Calculated properties

orthorhombic Al4In3As6Sb (Imm2, #44); HSEsol; theoretical electronic band gap 1.01 eV
ζ-V2O5; r2SCAN+D4; theoretical electronic band gap 1.75 eV; vs measured: V2O5 (Pmmn): band gap 2.23 eV
orthorhombic Sn2Sc (Cmmm, #65); r2SCAN; theoretical electronic band gap 0.00 eV
Bi2CN2O2 (P-3m1), on the lattice of Y2CN2O2; r2SCAN0; theoretical electronic band gap 3.49 eV
tetragonal SnMgK2Te4 (I-42m, #121); HSE06; theoretical electronic band gap 1.62 eV
tetragonal TaLi2NaSe4 (P-42m, #111); HSE06; theoretical electronic band gap 3.43 eV
weberite-type TaLa3O7; GW (G0W0@r2SCAN); theoretical electronic band gap 5.79 eV; vs measured: band gap 4.6 eV (orthorhombic weberite)
RbSi (P3m1); HSEsol; theoretical electronic band gap 0.00 eV
tetragonal AuTi7 (P4/mmm, #123); HSE12s; theoretical electronic band gap 0.00 eV
monoclinic Ni6Zr2HfSc3 (C2/m, #12), +2% biaxial strain in the (001) plane, other dimensions held; HISS; theoretical electronic band gap 0.00 eV
rhombohedral Pa3LiRb4S8 (R-3m, #166); HSE06; theoretical electronic band gap 0.00 eV
rhombohedral In2S3 (R-3, #148); HSE06; theoretical electronic band gap 1.41 eV; vs measured: In2S3 (beta, tetragonal, I41/amd): band gap 2.0 eV (single crystal, optical absorption)